Simulation summary

Formula  Space group  Case  Method  Remark  Result  experiment
Pt2HgI6  P21/c, No. 14  NM calculation  r²SCAN+rVV10  -  atomic volume 37 Å³ per atom  -
Mn3Zn2Al  P4/mmm  -  GGA-PBE  -  elastic stiffness coefficient c12 38.50 GPa; elastic stiffness coefficient c13 100.9 GPa; elastic stiffness coefficient c33 135.8 GPa; elastic stiffness coefficient c44 106.5 GPa  -
AlKSiO4  R3, No. 146  -  r²SCAN  -  calculated minimum direct energy gap 5.27 eV  -
MoHfTe2S2  P3m1, No. 156  -  GGA-PBEsol  -  calculated band gap 0.0 eV  -
BeSc2B2C  P-6m2, No. 187  -  GGA-PBEsol  -  lowest principal resistivity ρ_min at 300 K (phonon scattering only) 10.02 uOhm cm; ratio of the largest to the smallest principal resistivity 1.16; phonon-limited electrical resistivity at 77 K from the Ziman formula 0.32 uOhm cm; temperature coefficient of resistivity (TCR) due to electron-phonon scattering at 300 K 0.53 % per K; Drude relaxation time at 300 K 18.6 fs; PBEsol plasma energy 5.01 eV  -
MnCN2  R-3m, No. 166  -  r²SCAN  -  shear modulus of elasticity 32 GPa; elastic modulus 88 GPa  -
PbSi3O8  Immm  -  r²SCAN  -  largest principal effective mass of holes 2.23 m_e; energy separation to the next band at the valence band maximum 0.59 eV; minimum interband spacing to the next-higher band over near-edge electron states 2.16 eV; smallest separation ΔE_min to the next band for near-edge hole states 0.34 eV; magnitude of the exchange splitting of the conduction band edge 0.00 eV; energy separation between the VBM and the opposite-spin valence band edge 0.00 eV  -
ZnPtSc  Cmcm, No. 63  -  r²SCAN  -  heat of formation -1.0 eV/atom  -
AuAg3Br4  P-42m, No. 111  -  vdW-DF-cx  -  heat of formation -0.1 eV/atom  -
Ca2As  I4/mmm, No. 139  -  PET-OMAD-S (machine-learned potential)  -  atomic volume 26 Å³ per atom  -
Sc3RhO6  R-3  -  r²SCAN+rVV10  -  density 4.80 g/cm^3; decomposition energy (negative if stable) 11 meV per atom; E_coh 6.72 eV/atom  -
In2BaAs2  R-3m, No. 166  -  GGA-PBE  -  heat of formation -0.6 eV/atom  -
Ag4NaF5  R-3m, No. 166  -  r²SCAN  -  density 6.60 g/cm^3; decomposition energy (negative if stable) 1 meV per atom; E_coh 3.21 eV/atom  -
monoclinic InSe  C2/m, No. 12  two-dimensional crystal, 2L  r²SCAN+D3(BJ)  -  cleaving energy 0.4 J/m2  -
Fe2AgF3  C2, No. 5  -  a test of r²SCAN+U's magnetic order (no splitting calculated)  -  HSE06-calculated average altermagnetic (AM) splitting of opposite-spin bands 0.000 eV  -
InYSe2  R-3m, No. 166  interstitial hydrogen  the study of a defect (r²SCAN, against HSE06's band edges)  -  energy of formation of the defect with the Fermi energy at the gap centre, in the growth limit that favours it 1.20 eV; defect formation energy of the +1 hydrogen interstitial at the valence band edge with respect to gaseous H2 2.06 eV  -
Cu3CsO2  P-3m1, No. 164  -  r²SCAN  -  calculated Kane energy at the minimum direct band gap 0.45 eV  -
NiTiK2H6  P4/mmm, No. 123  -  r²SCAN+rVV10  -  density 2.82 g/cm^3; decomposition energy (negative if stable) 232 meV per atom; E_coh 2.71 eV/atom; density of states at the Fermi level 0.17 per eV per atom  -
Al4AsSb3  P-4m2, No. 115  -  PET-MAD-S 1.6 (machine-learned potential)  -  G_VRH 31.00 GPa; polycrystalline Young's modulus (Hill) 78.14 GPa; elastic stiffness coefficient c11 100.4 GPa; elastic stiffness coefficient c12 21.51 GPa; elastic stiffness coefficient c13 40.52 GPa; elastic stiffness coefficient c33 82.98 GPa  -
TiHfZrSr3O9  Amm2, No. 38  -  LDA  -  calculated lowest direct band-gap energy E_dir 2.860 eV  -
VTaTiC3  I4mm, No. 107  with the lattice vectors of TiTaNbC3  GGA-PBEsol  -  calculated band gap 0.0 eV  -
WNbSe2Te2  P-6m2, No. 187  neutral tungsten vacancy, 24-atom supercell, elemental reference states  rev-vdW-DF2  -  E_form 2.1 eV  -
Mg3P2  P-3m1, No. 164  -  PET-OMat-S (machine-learned potential)  -  lowest zone-center optical phonon frequency (negative if imaginary) 143.6 cm^-1; average κL at 300 K 2.345 W m-1 K-1; basal-plane (⊥ c) lattice thermal conductivity at T = 300 K 2.297 W m-1 K-1; phonon thermal conductivity along the c-axis at 300 K 2.440 W m-1 K-1; orientation-averaged phonon thermal conductivity at 300 K for isotopically pure material 2.364 W m-1 K-1  -
Al3CrO7H2  Cc, No. 9  -  r²SCAN+U  -  density 4.04 g/cm^3; decomposition energy (negative if stable) 54 meV per atom  -
half-Heusler SnNiHf  F-43m, No. 216  -  GGA-PBEsol  -  G_VRH 84.31 GPa; polycrystalline Young's modulus (Hill) 210.9 GPa; elastic stiffness coefficient c11 265.5 GPa; elastic stiffness coefficient c12 78.83 GPa; elastic stiffness coefficient c44 78.76 GPa  shear modulus 65.9 GPa (half-Heusler, isotropic polycrystal, printed as c44, RUS), Young's modulus 161.1 GPa (half-Heusler, polycrystal, hot-pressed, RUS)
InTh3C  Pm-3m, No. 221  wavelength: 485, thickness: 10  PBEsol, from the optical spectrum  -  free-carrier plasma frequency ωp 4.32 eV  -
IrTeBr  P3m1  -  r²SCAN+rVV10  -  heat of formation -0.3 eV/atom  -
TiCrN2  R-3m, No. 166  -  r²SCAN  -  net magnetic moment μ 0.5 μB/atom  -
3R-RhCuO2  -  (0001) biaxial strain, ε = +1.6%  r²SCAN  -  calculated band gap 1.0 eV  unstrained RhCuO2 (3-layer polytype, R-3m): band gap 1.9 eV (powder, absorption edge in diffuse reflectance)
hexagonal close-packed Zn  -  (0001) biaxial strain, ε = -2.4%  r²SCAN  doubtful  ⟨vF⟩ 14.73 10⁵ m/s; strain energy Es 3.277 meV per atom  -
Au2CuK3As2  C2/m, No. 12  -  an optimally tuned hybrid (PBE-based, with a spin-orbit correction)  -  calculated energy difference ΔEg between the smallest direct and fundamental band gaps using the optimally tuned (OT) hybrid 0.00 eV  -
UCa3O6  R3, No. 146  -  r²SCAN  -  atomic volume 15 Å³ per atom  UCa3O6 (P21): volume 14.16 Å³/atom (diffraction)